Formula	Symmetry	System	Method	Remark	Result	measured
NiGa2Cl8	C2/c	-	r2SCAN+U+rVV10	-	shear modulus μ 8.0 GPa; modulus of elasticity 20.1 GPa; Poisson's ratio 0.26; density ρ 2.97 g/cc; K 12.2 GPa; elastic anisotropy (universal index) 2.1	-
Zr5Zn	P4/mmm	-	r2SCAN	-	intrinsic resistivity at 300 K 79.0 μΩ·cm	-
Rb3P6N11	P4132	-	r2SCAN	-	specific heat c at T = 300 K 0.503 J/g·K	-
Tl2Zr(AsO4)2	P-3	-	r2SCAN + SOC	-	spin-splitting energy ΔE (VB) 0.00 meV; valence-band spin-splitting coefficient α 0.00 eV Å; spin-splitting energy ΔE (CB) 0.00 meV; linear spin-splitting coefficient of the conduction band 0.00 eV Å	-
C16H16CdN6O8	P-1	electrons in the conduction band	r2SCAN + SOC	The electrons are so heavy that they may hop rather than move in bands, which the calculation assumes	maximum PF/τ at 300 K 5.8 ×10¹⁰ W/(m K² s); maximum PF/τ at 600 K 5.2 ×10¹⁰ W/(m K² s); maximum PF/τ at 900 K 4.6 ×10¹⁰ W/(m K² s)	-
Ni2IrPdAl4	R-3m	-	r2SCAN	-	hyperbolic window width 0.00 eV; interband ε2 averaged over 800–2500 nm 41	-
HfNi2Cu3	Cmmm	-	vdW-DF2	-	N(E) within ~0.4 eV of EF 0.619 states/eV per atom	-
1T-TiTe2	P-3m1	-	optB88-vdW	-	volume 27.5 A^3/atom	volume = 26.76 Å³/atom (diffraction)
SiGe	R-3m	-	PBEsol	-	lowest Γ-point phonon frequency excluding acoustic modes (imaginary reported as negative) 54.66 cm⁻¹	-
Ni3Cd	Pmm2	at the lattice parameters of Ni3Ag	HSE06	-	total magnetic moment per atom 0.52 μ_B/atom	-
MoMnNi2P4	Pmm2	-	r2SCAN	metallic, and in good metals electrons carry most of the heat	bulk/shear modulus ratio 1.68; longitudinal wave speed cL 6.85 km s⁻¹; vt 3.95 km s⁻¹; mean sound speed 4.38 km s⁻¹; θ_Debye 555 K; glass limit of κ_lat 1.5 W/(m K)	-
Ca2MgBiN	P4/mmm	-	r2SCAN	-	second-order elastic constant C11 130 GPa; second-order elastic constant C12 17.7 GPa; second-order elastic constant C13 40.1 GPa; second-order elastic constant C33 127 GPa; second-order elastic constant C44 67.3 GPa; second-order elastic constant C66 44.1 GPa	-
Cu2ZnAsS4	I-42m	-	r2SCAN	-	zz component of the Cu electric-field-gradient tensor in its principal axis system -2.09 ×10²¹ V/m²; EFG asymmetry (Cu) 0.00; absolute value of eQV_zz/h at the copper nucleus 11.1 MHz; highest ν_NQR(Cu) 5.57 MHz; zz component of the Zn electric-field-gradient tensor in its principal axis system 0.30 ×10²¹ V/m²; EFG asymmetry (Zn) 0.00	-
MgHf2Ti	P4/mmm	-	r2SCAN	-	D(EF) 0.94 per eV per atom	-
Cr2MnCo5	I4/mmm	-	r2SCAN	-	closest Co–Co contact distance 2.47 Å; closest Cr–Cr contact distance 2.47 Å; dNN(Mn–Co) 2.47 Å	-
(011)-oriented TeS4O14 surface	P21/c	-	r2SCAN+rVV10	-	surface energy per unit area 0.30 J m⁻²	-
BaTi(PO4)2	P-3m1	-	r2SCAN	-	occupation n_5p per Ba atom 6.0; centre of gravity of the occupied Ba 5p states with respect to the top of the valence band -10.23 eV; occupation n_3d per Ti atom 1.9; centre of gravity of the occupied Ti 3d states with respect to the top of the valence band -4.21 eV; occupation n_3p per P atom 1.0; centre of gravity of the occupied P 3p states with respect to the top of the valence band -4.95 eV	-
NaCuSe	P4/nmm	hole transport	r2SCAN + SOC	The undoped crystal's own electrons and holes change the coefficient by 10 μV/K or more up to 10¹⁸ per cm³ at 600 K and up to 10¹⁹ at 900 K, and the second set's often at heavier doping and lower temperature too. Those values, of which some even have their sign reversed, hang on the gap, and on giving electrons and holes the same relaxation time. r2SCAN usually makes a gap too narrow. HSE06 gives these bands a gap of 1.16 eV	Seebeck coefficient at 300 K and a carrier concentration of 1e+18 cm⁻³ 545 uV/K; Seebeck coefficient at 300 K and a carrier concentration of 1e+19 cm⁻³ 354 uV/K; Seebeck coefficient at 300 K and a carrier concentration of 1e+20 cm⁻³ 195 uV/K; Seebeck coefficient at 300 K and a carrier concentration of 1e+21 cm⁻³ 75 uV/K	-
Ba2MnS3	Pnma	-	HSE06	-	calculated band gap 2.78 eV	-
ScRh6Ge4	P-6m2	-	r2SCAN	-	Im ε_inter at ħω = 3 eV 14; Im ε_inter at ħω = 5 eV 9.6	-
Rb8IBr4Cl3	R-3m	-	r2SCAN+rVV10 shifted to the HSE06 gap	-	long-wavelength index of refraction 1.60; high-frequency dielectric constant 2.55; n at 589 nm 1.62; Δn (long-wavelength limit) 0.000; optical anisotropy Δn (589 nm) 0.000; Abbe coefficient 39	-
Te	R-3	-	WC	doubtful: it relaxed to a cell whose proportions differ from the given one's by over 8%	volume 34.0 A^3/atom	Te (P3121): volume = 33.99 Å³/atom (diffraction)
Y3Mg3N	Fd-3m	-	r2SCAN	-	Im ε_inter at ħω = 0.5 eV 54; Im ε_inter at ħω = 0.75 eV 48; Im ε_inter at ħω = 1 eV 38; Im ε_inter at ħω = 1.25 eV 31; Im ε_inter at ħω = 1.5 eV 25; Im ε_inter at ħω = 2 eV 11	-
rutile SnO2	-	Fe_i migration, +2 charge state, unpaired electrons: 4	HSE06	In r2SCAN, at the highest saddle, a mostly filled level lies 0.29 eV above the host's conduction edge, so with that method's gap the defect may not hold this charge there	[0 0 1] migration barrier 0.44 eV	-
Y6Bi3Sb2Se	C2/m	-	r2SCAN+rVV10	-	abs. cross section per particle volume (small sphere in water, 400–700 nm) 11 μm²/μm³; abs. cross section per particle volume (small sphere in water, 700–1350 nm) 4.3 μm²/μm³	-
Nb4Rh	R-3m	-	r2SCAN	-	real part of the dielectric function at 633 nm -15; imaginary relative permittivity (2nk) at 633 nm 34	-
MgZn2O3	I4/mmm	under biaxial strain of +2.25% in the (001) plane	WC	-	volume 9.9 A^3/atom	-
orthorhombic CaHfO3	Pnma	start: HSE06	G0W0@HSE06 with spin-orbit coupling	-	calculated band gap 7.23 eV	-
Sn2TaSe4Te2	P3m1	-	rVV10	-	formation energy from the elements -0.28 eV atom⁻¹	-
Mn5O8	R-3	-	HSE06	-	maximum local moment m_max 3.23 μ_B; magnetic polarization J 0.26 T; energy advantage of parallel spin alignment over the best alternative arrangement -5 meV per magnetic atom	Mn5O8 (C2/m): ordered moment = 3.8 μB (for Mn, 9 K, neutron powder diffraction)
Y2FeIr4Si3	P-4m2	-	r2SCAN	-	occupation n_4d per Y atom 2.1; Y 4d-band center vs. EF (occupied states) -2.95 eV; occupation n_3d per Fe atom 6.6; Fe 3d-band center vs. EF (occupied states) -3.34 eV; occupation n_5d per Ir atom 8.1; Ir 5d-band center vs. EF (occupied states) -3.52 eV	-
SrZnAl2S5	C222	-	r2SCAN	-	volume 22.5 A^3/atom	-